When alpha-arsenic is calculated with HSE06+D3, the single-crystal elastic constant C33 is 68.3 GPa, the single-crystal elastic constant C44 is 72.4 GPa and the single-crystal elastic constant C66 is 65.8 GPa. When it is measured, the C33 is 59.11 GPa (295 K, quoted from Pace et al.), the C44 is 22.5 GPa (trigonal, single crystal, 298 K) and the C66 is 50 GPa (single crystal, ultrasonic pulse echo).